First-principles data

According to HSE12s, Zr2WTi2C5 (R-3m) (at 12 GPa) has a volume of 10.7 Å³ per atom.

According to PET-MAD-S 1.6+D3(BJ) (machine-learned potential), BSF (R3m, rhombohedral) has a volume of 13.6 Å³ per atom.

At the r²SCAN level, Hf3SbAs2 (P63/mmc, hexagonal) shows a volume of 21.0 Å³ per atom.

At the r²SCAN level, NaTl2AlF6 (sodium thallium aluminum fluoride) (R-3m, rhombohedral) shows a volume of 14.9 Å³ per atom.

According to r²SCAN, BaRh2SiS6 (P-1, triclinic) has a volume of 23.0 Å³ per atom.

As measured, Cs4Ge(P2Se6)2 (Pca21) has a volume of 32.01 Å³/atom (293 K, diffraction). At the r²SCAN level, Cs4Ge(P2Se6)2 (Pca21) shows a volume of 34.0 Å³ per atom.

At the optPBE-vdW level, ordered Hg0.75Cd0.25Se0.5Te0.5 (R3m, rhombohedral) shows a volume of 34.0 Å³ per atom.

At the r²SCAN level, Ca2FeH6 (calcium iron hydride) (Fm-3m, cubic) shows a volume of 9.4 Å³ per atom.